{"compound": "Ge₃Si₆C", "space_group": "Cm", "system": "+3% uniaxial strain along [001]", "method": "GGA-PBEsol", "calculated energy band gap [eV]": 0.0}
{"compound": "huntite-type GdFe₃B₄O₁₂", "method": "HSEsol", "calculated energy band gap [eV]": 3.8}
{"compound": "CdPb₂S₃", "space_group": "P3̄m1", "method": "DD-RSH-CAM with spin-orbit coupling", "calculated energy band gap [eV]": 0.9}
{"compound": "inverse spinel SnZn₂O₄", "space_group": "Imma", "method": "DD-r2SCANH with spin-orbit coupling", "calculated energy band gap [eV]": 4.0}
{"compound": "Sb2Po2S", "space_group": "R-3m", "method": "HSE", "calculated energy band gap [eV]": 0.0}
{"compound": "TlRb₃Te₂O₈", "space_group": "P3̄m1", "method": "HSE", "calculated energy band gap [eV]": 3.5}
{"compound": "Sc₅As₃Se₃", "space_group": "Pmm2", "method": "HSE", "calculated energy band gap [eV]": 2.0}
{"compound": "WAl₂O₆", "space_group": "P3̄1m", "method": "r²SCAN", "calculated energy band gap [eV]": 2.8}
{"compound": "Ni₅S₅O₃", "space_group": "Cm", "method": "HSE12s", "calculated energy band gap [eV]": 0.0}
{"compound": "YSc3Ni2", "space_group": "C2/m", "method": "r²SCAN", "calculated energy band gap [eV]": 0.0}
{"compound": "RhV₃Hf₂", "space_group": "R3̄m", "method": "WC", "calculated energy band gap [eV]": 0.0}
{"compound": "TlH₂Cl₃", "space_group": "C2/c", "method": "HSE", "calculated energy band gap [eV]": 5.4}
{"compound": "PtNi₃O₆", "space_group": "R3", "method": "HSE", "calculated energy band gap [eV]": 0.3}
{"compound": "SnAuCu", "space_group": "I4/mmm", "system": "+3% biaxial strain in the (001) plane, other dimensions held", "method": "HSE12s", "calculated energy band gap [eV]": 0.0}
{"compound": "Al₆Zr₂Sc", "space_group": "P6/mmm", "method": "HSE", "calculated energy band gap [eV]": 0.0}
{"compound": "α-CaB₄O₇", "method": "AM05", "calculated energy band gap [eV]": 5.8}
{"compound": "RuBiTe", "space_group": "P2₁/c", "method": "HSE", "calculated energy band gap [eV]": 0.8}
{"compound": "InSbO₄", "space_group": "Cmcm", "system": "on the lattice of InAsO4", "method": "MS-PBEl", "calculated energy band gap [eV]": 1.2}
{"compound": "Ru₂TiHf", "space_group": "Fm3̄m", "method": "r²SCAN", "calculated energy band gap [eV]": 0.0}
{"compound": "Cu₂Na₂F₅", "space_group": "C2/m", "method": "HSE", "calculated energy band gap [eV]": 0.0}
{"compound": "LiCdSeI", "space_group": "R3m", "method": "HSE", "calculated energy band gap [eV]": 2.3}
{"compound": "Zr₅Te₄", "space_group": "I4/m", "method": "r²SCAN", "calculated energy band gap [eV]": 0.0}
{"compound": "PdAgRbF₅", "space_group": "Imma", "method": "HSE", "calculated energy band gap [eV]": 0.0}
{"compound": "PdCu", "space_group": "P6̄m2", "method": "r²SCAN", "calculated energy band gap [eV]": 0.0, "lab value": "PdCu (Pm-3m): band gap = 0 eV (metallic, no gap)"}
{"compound": "Al₁₂Ni", "space_group": "Im3̄", "method": "HSE12s", "calculated energy band gap [eV]": 0.0}
{"compound": "SnPd₃Cs₂Se₆", "space_group": "R3̄m", "method": "r2SCAN+rVV10", "calculated energy band gap [eV]": 1.0}
{"compound": "TiMoSi4", "space_group": "C2/m", "method": "r²SCAN", "calculated energy band gap [eV]": 0.0}
{"compound": "AuCuBa₂As₂", "space_group": "P6̄m2", "method": "HSE", "calculated energy band gap [eV]": 0.0}
{"compound": "AlPtU", "space_group": "P6̄2m", "method": "r²SCAN", "calculated energy band gap [eV]": 0.0, "lab value": "band gap = 0 eV (a metal, no gap)"}
{"compound": "Ba₃BiC₃H₃TeIF₆", "space_group": "P3", "method": "HSE", "calculated energy band gap [eV]": 1.5}
{"compound": "MnLiN₂", "space_group": "I4̄2d", "method": "HSE", "calculated energy band gap [eV]": 0.3}
{"compound": "Ti2CS", "space_group": "R3m", "method": "OFR2", "calculated energy band gap [eV]": 0.0, "lab value": "Ti2CS (MAX phase, P63/mmc): band gap = 0 eV (a metal, no gap)"}